Calculated properties

a-ZnO-Ga2O3-HfO2 (molar ratio 67.9:19:13.1) / r2SCAN (remark: a learned potential made the glass) / static dielectric constant: 14.144
CsCdUI6 [P312] / r2SCAN+U / formation energy: -1.20 eV per atom
Sr4Fe3InO12 [Im-3m] / r2SCAN+U / bulk modulus: 155 GPa
tetragonal Ni12AlSn3 [P4/mmm, #123] / r2SCAN / states at the Fermi level per eV per atom of its element (Ni 3d): 0.60 / states at the Fermi level per eV per atom of its element (Al 3p): 0.11 / states at the Fermi level per eV per atom of its element (Sn 5s): 0.049 / states at the Fermi level per eV per atom of its element (Sn 5p): 0.10
orthorhombic KAuSe [Cmcm, #63] / HSE06 / calculated band gap: 2.74 eV
orthorhombic Na4AgF5 [Immm, #71], vacancy on the Na sublattice (V_Na), Wyckoff site 4i, x = 0, y = 0, z = 0.4 / r2SCAN with HSE06 band edges (remark: further charges may be stable; Its formation energy is below zero at every Fermi level, so either the crystal takes up this defect in bulk, or a competing phase that would limit it isn't listed) / unpaired electrons (charge 0): 1 / unpaired electrons (charge -1): 0.00
MnPt5Sb [P4/mmm] / r2SCAN / magnetic moment: 0.66 μB per atom
monoclinic Li2Ni3(P2O7)2 [P21/c, #14] / r2SCAN+U / volume: 10.7 Å³ per atom; vs lab value: volume 10.59 Å³/atom (298 K, diffraction)
Fm-3m PbS(111) on Fm-3m PbF2(111) / r2SCAN+rVV10 / work of separation: 0.332 J/m² / shortest distance across: 3.05 Å / interface dipole: 0.0156 eV
rhombohedral Hf2Cr3Al [R-3m, #166], substitutional Zn on the Al site (Zn_Al), sublattice concentration 1/4 / r2SCAN / density of states within about 0.4 eV of the Fermi level: 1.039 states/eV per atom
tetragonal Sr2MgIr3Sb4 [P-4m2, #115] / r2SCAN / states at the Fermi level: 0.47 per eV per atom
cubic AlV4Se8 [F-43m, #216] / r2SCAN / calculated band gap: 0.29 eV
hexagonal WNb3Se8 [P-6m2, #187] / r2SCAN+D3(BJ) / formation energy: -0.88 eV per atom
(011) monoclinic Sr7Mn4O12 surface [P21/c, #14], half a layer of O termination above O / r2SCAN+U / surface energy: 1.10 J/m²
tetragonal Hf2AgCu [P4/mmm, #123] / r2SCAN / resistivity times mean free path, ρλ (in the basal plane): 6.037 10⁻¹⁶ Ω m² / resistivity times mean free path, ρλ (along c): 11.42 10⁻¹⁶ Ω m²
monoclinic SrIn4 [C2/m, #12] / r2SCAN / volume: 28.5 Å³ per atom
WCrRhIr [Pmmm] / r2SCAN / electrons per atom (filled shells, W 5d): 4.8 / band centre from the Fermi level (filled shells, W 5d): -3.36 eV / electrons per atom (filled shells, Cr 3d): 5.0 / band centre from the Fermi level (filled shells, Cr 3d): -2.17 eV / electrons per atom (filled shells, Rh 4d): 8.2 / band centre from the Fermi level (filled shells, Rh 4d): -3.43 eV
Y5Ir2O12 [C2/m] / GW (G0W0 from r2SCAN+U) / quasiparticle weight at valence top: 0.70 / quasiparticle weight at conduction bottom: 0.71
monoclinic Ni2PaO6 [C2/m, #12] / HSE06 / calculated gap of one spin: 3.18 eV
hexagonal CaC6 [P63/mmc, #194] / r2SCAN / interband ε2 (0.5 eV): 20 / interband ε2 (0.75 eV): 6.9 / interband ε2 (1 eV): 3.5 / interband ε2 (1.25 eV): 2.6 / interband ε2 (1.5 eV): 2.1 / interband ε2 (2 eV): 2.0
BaSr5Se3Te3 [Cm] / r2SCAN (remark: doubtful) / electron effective mass: 0.38 electron masses
C40 TiSi2 [P6222], at 300 K / r2SCAN (remark: metallic, and in good metals electrons carry most of the heat; the lattice part leaves out scattering by electrons, so may be too high) / electronic thermal conductivity by Wiedemann Franz at 300 K: 54 W/(m K) / lattice thermal conductivity (a): 21 W/(m K) / lattice thermal conductivity (b): 21 W/(m K) / lattice thermal conductivity (c): 24 W/(m K); vs lab value: TiSi2 (orthorhombic, Fddd): thermal conductivity 0.46 W/(cm K); TiSi2 (ε): thermal conductivity 46.4 W/(m K) (293 K)
tetragonal LiTlMgF6 [P42nm, #102] / r2SCAN / energy above hull: 31 meV/atom / cohesive energy: 4.05 eV/atom / density: 5.26 g/cm³ / formation energy with spin-orbit coupling: -2.852 eV/atom
P63/mmc V2AlC(10-10) on C2/m SrBi2O4(100) / r2SCAN+rVV10 / shortest distance across: 1.90 Å / interface dipole: 2.09 eV
monoclinic K2MoH7 [C2/c, #15] / r2SCAN / elastic constant (C44): 22.4 GPa / elastic constant (C55): 36.4 GPa / elastic constant (C66): 19.5 GPa / elastic constant (C15): -4.7 GPa / elastic constant (C25): 4.4 GPa / elastic constant (C35): -20.1 GPa
monoclinic Ni3Ti3Te2O16 [Cm, #8] / r2SCAN+U and HSE06 / elastic constant (C46): -3.8 GPa
Ti2ZrVGe2 [P-4m2], -1.5% biaxial strain in the (001) plane / PET-OMat-S (machine-learned potential) / lowest optical phonon at the zone centre (negative if imaginary): 108.5 cm⁻¹
PtTeS/hafnium diselenide bilayer / HSE06 with r2SCAN's spin-orbit shift / calculated lower sheet's gap: 1.13 eV / calculated upper sheet's gap: 1.23 eV
Ni5Pt [P-62m] / r2SCAN + SOC / orbital moments (spins along c, Pt): 0.122 μB / orbital moments (spins along a, Pt): 0.119 μB
orthorhombic KOsCl2F6 [Pmmn, #59] / r2SCAN+rVV10 / energy above hull: 81 meV/atom / cohesive energy: 3.65 eV/atom / density: 3.22 g/cm³ / formation energy with spin-orbit coupling: -1.903 eV/atom
Ba2ZnUO6 [Fm-3m], electrons / r2SCAN + SOC (remark: The undoped crystal's own electrons and holes change the coefficient by 10 μV/K or more up to 10¹⁹ per cm³ at 900 K, and the second set's often at heavier doping and lower temperature too. Those values, of which some even have their sign reversed, hang on the gap, and on giving electrons and holes the same relaxation time. r2SCAN usually makes a gap too narrow. HSE06 gives these bands a gap of 3.27 eV; The electrons are so heavy that they may hop rather than move in bands, which the calculation assumes) / Seebeck coefficient at 600 K (doping 1e+18 per cm³): -817 μV/K / Seebeck coefficient at 600 K (doping 1e+19 per cm³): -618 μV/K / Seebeck coefficient at 600 K (doping 1e+20 per cm³): -420 μV/K / Seebeck coefficient at 600 K (doping 1e+21 per cm³): -215 μV/K
rhombohedral PtSe2 [R-3m, #166] / r2SCAN+rVV10 / layer ionisation energy: 5.96 eV / layer electron affinity: 4.39 eV / layer thickness between outermost nuclei: 2.65 Å / layer strain when freed: -0.6 % / layer spacing in the crystal: 5.54 Å / shortest contact between layers: 3.47 Å